Computed values

Calculations on NiCuBe2(110) surface (Fm-3m) (ISPIN = 1) with DFT-PBE yield a work function of 5.0 eV.
With DFT-r2SCAN, we obtain for NiFeO(AsO4) (Imma) a formation energy of -1.4 eV per atom.
Calculations on La2GeI2 (P-3m1) with r2SCAN+rVV10 yield a magnetic moment of 0.0 μB per atom.
Calculations on a 2D form of Li3AlGa2S6 (C2) (thickness of 3 layers) with r2SCAN+D3(BJ)-ATM yield a cleavage energy of 0.2 J/m².
With DFT-r2SCAN, we obtain for RbP2N3F2 (P31m) a bulk modulus of 39 GPa.
With r2SCAN+rVV10, we obtain for LaBi3S6 (Pmc2_1) a density of 6.33 g/cm³, an energy above competing phases of 23 meV/atom and a cohesive energy of 3.99 eV/atom.
With DFT-PBEsol, we obtain for Nb2HfCN2 (I4/mmm) a volume of 11 Å³ per atom.
Calculations on LiIn2S3I (Cm) with DFT-HSE06 yield a computed least direct gap of 2.28 eV.
Calculations on cubic ReO3 (Pm-3m) (-2.25% uniaxial strain along [110]) with DFT-PBEsol yield a phonon-limited resistivity at 300 K of 5 μΩ cm. Experiment gives unstrained ReO3 (Pm-3m) a resistivity of 10 μΩ cm (300 K).
Calculations on TaICl (F-43m) with HSE06+D3 yield a computed band gap of 2.1 eV.
Calculations on the (010) surface of FeB-type TiSi (Pnma) (7.2 Å film) with DFT-r2SCAN yield a surface energy of 2.0 J/m².
With r2SCAN+rVV10, we obtain for olivine-type LiHoSiO4 (remark: 4f levels left out) a computed band gap of 5.5 eV.
Calculations on CsNbB2O6 (Pmn2_1) with DFT-r2SCAN yield a largest piezoelectric shear coefficient of 13.5 pC/N and a largest coupling of a shear thickness vibration of 1.7 %.
Calculations on zirconium monochloride (ZrCl) (R-3m) with r2SCAN+D4 yield a reflectance at 633 nm of 32 % and a share of sunlight that a flat surface absorbs of 65 %.
With r2SCAN+U+rVV10, we obtain for NaMnPO4·H2O (P2_1) a density of 3.23 g/cm³ and an energy above competing phases of 33 meV/atom.
Calculations on Mo2AsN (P-6m2) with DFT-PBEsol yield a lowest optical phonon at the zone centre (negative if imaginary) of 178.8 cm⁻¹, a resistivity from phonons at 300 K (in the basal plane) of 36.21 μΩ cm, a resistivity from phonons at 300 K (along c) of 19.41 μΩ cm, an electron-phonon coupling constant λ of 0.677 and an electrons' mean free path at 300 K of 3.704 nm.
Calculations on NiCu3 (Pmmm) with DFT-PBEsol yield a volume of 11 Å³ per atom.
Calculations on Ag2S4O13 (C2) with DFT-HSE06 yield a computed least direct gap of 5.52 eV.
Calculations on Cu: the Cu(100) surface with 1 Cu and 2 Si added, structure 58377d with PBEsol yield an energy from the start of 0.06 eV.
With DFT-r2SCAN, we obtain for PdSeS (P2_13) a formation energy of -0.3 eV per atom.
With DFT-r2SCAN, we obtain for CaYSi2 (Amm2) a spin polarisation of the current, negative for the minority spin of 0.0 %.
Calculations on purple plague (AuAl2) ((001) biaxial strain, ε = -1%) with DFT-r2SCAN yield a volume of 18 Å³ per atom. In experiments on unstrained AuAl2 (Fm-3m), the volume is 18.00 Å³/atom (diffraction).
With DFT-PBE, we obtain for γ-titanium aluminide a resistivity times mean free path, ρλ (in the basal plane) of 8.258 10⁻¹⁶ Ω m² and a resistivity times mean free path, ρλ (along c) of 10.34 10⁻¹⁶ Ω m².
With GFN1-xTB (tight binding), we obtain for a neutral Se interstitial in 1T-PtSe2 (P-3m1) (under +2.4% of biaxial strain in the (0001) plane, 27-atom cell) (remark: doubtful: it relaxed to a cell whose proportions differ from the given one's by over 8%) a density of states within about 0.4 eV of the Fermi level of 0.404 states/eV per atom.